{"formula": "Ba₂TiS₄", "sg": "P2₁/m", "case": "Nb-for-Ti substitution (NbTi)", "xc": "r2SCAN+rVV10 with HSE06 band edges", "remark": "further charges may be stable", "N_unpaired (q = +1)": 0.00, "N_unpaired (q = 0)": 1}
{"formula": "BaAg₂S₂", "sg": "P-3m1", "xc": "r2SCAN+rVV10", "formation enthalpy [eV atom⁻¹]": -1.05}
{"formula": "CsPb₂MnCl₈", "sg": "P-1", "xc": "r2SCAN+U+rVV10", "nearest-neighbour Mn–Cl distance [Å]": 2.30, "nearest-neighbour Pb–Cl distance [Å]": 2.74, "nearest-neighbour Cs–Cl distance [Å]": 3.46}
{"formula": "TlSc(SO₄)₂", "sg": "P-3m1", "xc": "r2SCAN", "average net Bader charge per Tl atom [e]": 0.90, "average net Bader charge per Sc atom [e]": 2.24, "average net Bader charge per S atom [e]": 4.14, "average net Bader charge per O atom [e]": -1.43}
{"formula": "rocksalt ytterbium monosulfide", "xc": "vdW-DF-cx", "incompressibility [GPa]": 70, "experiment": "bulk modulus = 72 GPa (powder, high-pressure X-ray diffraction)"}
{"formula": "Y₃O₄Br", "sg": "Cmcm", "case": "T/K = 600", "xc": "r2SCAN", "κ_lat [W/m-K]": 3.1, "lattice thermal conductivity κl in the absence of isotopic disorder [W/m-K]": 3.1, "phonon thermal conductivity κph in grains of size 100 nm [W/m-K]": 2.6, "phonon thermal diffusivity [mm²/s]": 1.4, "CV [MJ/(m³ K)]": 2.27, "anharmonic phonon linewidth as a percentage of phonon frequency (weighted by heat capacity)": 3.3}
{"formula": "TiMoPbC", "sg": "P6₃mc", "xc": "PET-OMat-S (machine-learned potential)", "GH [GPa]": 55.33, "E_Hill [GPa]": 144.3, "elastic stiffness constant C11 [GPa]": 201.7, "elastic stiffness constant C12 [GPa]": 77.02, "elastic stiffness constant C13 [GPa]": 87.76, "elastic stiffness constant C33 [GPa]": 196.1}
{"formula": "SrCu₃Ga₂", "sg": "P6/mmm", "xc": "r2SCAN", "Sr 4d contribution to N(EF) in states per eV per Sr atom": 0.97, "Cu 3d contribution to N(EF) in states per eV per Cu atom": 0.10, "Ga 4s contribution to N(EF) in states per eV per Ga atom": 0.077, "Ga 4p contribution to N(EF) in states per eV per Ga atom": 0.49}
{"formula": "Sr₂NiH₅", "sg": "I4mm", "xc": "r2SCAN", "principal component of the electric field gradient at the strontium site [×10²¹ V/m²]": -3.21, "ηQ(Sr)": 0.26, "Sr quadrupolar coupling constant CQ (absolute value) [MHz]": 23.7, "highest-frequency Sr NQR line [MHz]": 3.93, "principal component of the electric field gradient at the nickel site [×10²¹ V/m²]": -6.09, "ηQ(Ni)": 0.02}
{"formula": "Ti₂SiC", "sg": "P4/mmm", "xc": "HSE06", "formation enthalpy [eV atom⁻¹]": -0.30}
{"formula": "BaSrCu₃O₅", "sg": "Amm2", "case": "biaxially strained by -3% in the (001) plane, cell otherwise fixed", "xc": "MACE-MPA-0 (machine-learned potential)", "lowest optical phonon frequency at Γ (imaginary shown as negative) [1/cm]": 50.39}
{"formula": "La4Te3", "sg": "I-43d", "xc": "r2SCAN+rVV10", "nearest-neighbour La–Te distance [Å]": 3.20}
{"formula": "Lu₄PdGa₁₂", "sg": "Im-3m", "xc": "r2SCAN", "absorption cross section per unit volume of a small sphere in water from 400 to 700 nm [μm²/μm³]": 11, "absorption cross section per unit volume of a small sphere in water from 700 to 1350 nm [μm²/μm³]": 3.3}
{"formula": "HfNb₂Fe", "sg": "Cmcm", "xc": "r2SCAN", "cell volume per atom [Å³/atom]": 17.3}
{"formula": "Y₅ScN₆", "sg": "C2/m", "case": "T/K = 300", "xc": "r2SCAN", "grain-interior phonon thermal conductivity parallel to a at 100 nm grain size [W/m-K]": 5.4, "single-grain lattice thermal conductivity κl (b axis, 100 nm grain) [W/m-K]": 5.2, "phonon thermal conductivity in the c direction inside one 100 nm grain [W/m-K]": 5.4}
{"formula": "Rb₃ScNp₂O₉", "sg": "P-3m1", "xc": "r2SCAN", "electron effective mass in the ab plane [m0]": 3.7, "electron mass parallel to the c-axis [m0]": 12}
{"formula": "zinc tetracyanonickelate(II)", "sg": "P4₂/mcm", "xc": "r2SCAN", "remark": "without LO-TO splitting", "highest optical phonon frequency at Γ [1/cm]": 2274, "experiment": "highest zone-centre phonon = 2214 cm⁻¹ (powder, Raman spectroscopy)"}
{"formula": "NbFe₂Ru", "sg": "F-43m", "xc": "r2SCAN", "local magnetic moment on Nb [μB]": -0.37, "local magnetic moment on Ru [μB]": 0.61}
{"formula": "Ca₄Te₃S", "sg": "P-4m2", "xc": "HSE06", "computed smallest direct gap [eV]": 3.52}
{"formula": "V₂O₃(SO₄)₂", "sg": "P2₁/c", "xc": "r2SCAN shifted to the HSE06 gap", "zero-frequency electronic refractive index": 1.88, "high-frequency dielectric constant ε∞": 3.53, "n(589 nm)": 1.95, "long-wavelength Δn": 0.067, "birefringence (λ = 589 nm)": 0.084, "Abbe coefficient": 17}
{"formula": "KTlO₂", "sg": "R-3m", "case": "H interstitial defect (Hᵢ)", "xc": "HSE06", "(1+/0) thermodynamic transition level above the valence band edge [eV]": 2.05, "(1+/0) thermodynamic transition level below the conduction band edge [eV]": 0.03}
{"formula": "Ag₃NbSe₄", "sg": "P-43m", "case": "T/K = 300", "xc": "r2SCAN+rVV10", "median mean free path (MFP) of heat-conducting phonons [nm]": 44, "κ-weighted median phonon speed [km/s]": 1.2, "thermal-conductivity-weighted median phonon lifetime [ps]": 28}
{"formula": "potassium zinc chloride", "sg": "I4/mmm", "case": "fixed Rb₂ZnCl₄ cell", "xc": "HSE06", "computed min. direct gap [eV]": 4.957}
{"formula": "Ti3Ge2N2", "sg": "P-3m1", "xc": "r2SCAN", "formation enthalpy [eV atom⁻¹]": -1.21}
{"formula": "Zr₄InBi₂", "sg": "I-42d", "xc": "r2SCAN", "ρ × λ (worst axis) [×10⁻¹⁶ Ω m²]": 26.6}
{"formula": "ScPd₂Cu", "sg": "P4/mmm", "xc": "r2SCAN", "incompressibility [GPa]": 151}
{"formula": "AgGaOS", "sg": "P2₁/c", "xc": "r2SCAN", "formation enthalpy [eV atom⁻¹]": -1.01}
{"formula": "NaPb₂IO₆", "sg": "P2₁/c", "xc": "r2SCAN", "per-atom electron population of the occupied Pb(6s) states": 1.9, "VBM-referenced center of mass of the occupied Pb 6s partial DOS [eV]": -5.41, "per-atom electron population of the occupied Pb(6p) states": 0.9, "VBM-referenced center of mass of the occupied Pb 6p partial DOS [eV]": -2.97, "per-atom electron population of the occupied I(5p) states": 1.4, "VBM-referenced center of mass of the occupied I 5p partial DOS [eV]": -6.02}
{"formula": "Hg3CdS4", "sg": "I-42m", "case": "La on Hg's site, site 4d at 0 0.5 0.25", "xc": "HSE06", "(1+/0) thermodynamic transition level above the valence band edge [eV]": 0.82, "(1+/0) thermodynamic transition level below the conduction band edge [eV]": 0.00}
{"formula": "BiScTe₃", "sg": "R3m", "case": "hole transport", "xc": "HSE06 with spin–orbit coupling", "Seebeck coefficient S at T = 300 K and doping concentration 1e+18 cm⁻³ [μV K⁻¹]": 40, "Seebeck coefficient S at T = 300 K and doping concentration 1e+19 cm⁻³ [μV K⁻¹]": 86, "Seebeck coefficient S at T = 300 K and doping concentration 1e+20 cm⁻³ [μV K⁻¹]": 67}
{"formula": "glassy YO (atomic ratio Y:O = 40:60)", "case": "Bi-for-Y substitution (BiY)", "xc": "HSE06", "remark": "this method missed its lab check; a learned potential made the glass", "std. dev. over sites, vertical level vs. VBM, +2 → +1 [eV]": 0.40, "std. dev. over sites, vertical level vs. VBM, +1 → +2 [eV]": 0.29, "std. dev. over sites, vertical level vs. VBM, +1 → 0 [eV]": 0.25, "std. dev. over sites, vertical level vs. VBM, 0 → +1 [eV]": 0.27, "std. dev. over sites, vertical level vs. VBM, -1 → 0 [eV]": 0.36}
{"formula": "LaCr₄Al₈", "sg": "I4/mmm", "xc": "r2SCAN", "formation enthalpy [eV atom⁻¹]": -0.29}